1. Fe4Ti3Zn (Im-3m, cubic): r²SCAN current polarization (j_↑ − j_↓)/(j_↑ + j_↓) 72 %, ħω_p (minimum over directions) 4.29 eV, largest principal value of the plasma frequency tensor 4.29 eV, resistivity–mean free path product 12.6 10⁻¹⁶ Ω m², best-axis ρλ product 12.6 10⁻¹⁶ Ω m², resistivity–mean free path product along the least favorable axis 12.6 10⁻¹⁶ Ω m²
2. fluorite-type In2Pt: GGA-PBEsol average volume per atom 21.6 Å³/atom [experiment: volume = 21.37 Å³/atom (diffraction)]
3. Sr3LaCo3O9 (P-6m2): r2SCAN+U computed smallest valence-to-conduction band separation at the same k-point 1.17 eV
4. hcp Ag, (0001)-plane biaxial strain: +1%: GGA-PBEsol (remark: without LO-TO splitting) top zone-centre optical mode 179 1/cm
5. AcH3 (P63/m, hexagonal): r²SCAN density 5.25 g cm⁻³, atomization energy per atom 3.20 eV atom⁻¹
6. LaLuS3 (Pnma, orthorhombic): r²SCAN average volume per atom 24.4 Å³/atom
7. AsB2N (P-4m2, tetragonal), (001)-plane biaxial strain: -1%: HSE computed minimum direct energy gap 0.760 eV
8. MgPo2Zn (I-42d, tetragonal): r²SCAN average volume per atom 34.2 Å³/atom